Calculated properties

## CrNaSi2O6 pyroxene
DFT-HSE06 results
max. abs. magnetic moment per Cr atom (within atomic spheres): 2.44 μ_B
experimental value: ordered moment 2.3 μB (for Cr)

## Ru2NiRbO8 [No. 12]
DFT-HSE06 results
max. abs. magnetic moment per Ni atom (within atomic spheres): 1.63 μ_B
max. abs. magnetic moment per Ru atom (within atomic spheres): 0.60 μ_B
max. abs. magnetic moment per O atom (within atomic spheres): 0.16 μ_B

## Rb2CrI4 [I4/mmm]
DFT-HSE06 results
max. abs. magnetic moment per Cr atom (within atomic spheres): 3.81 μ_B

## V2KRbCl8 [No. 148]
DFT-HSE06 results
max. abs. magnetic moment per V atom (within atomic spheres): 1.66 μ_B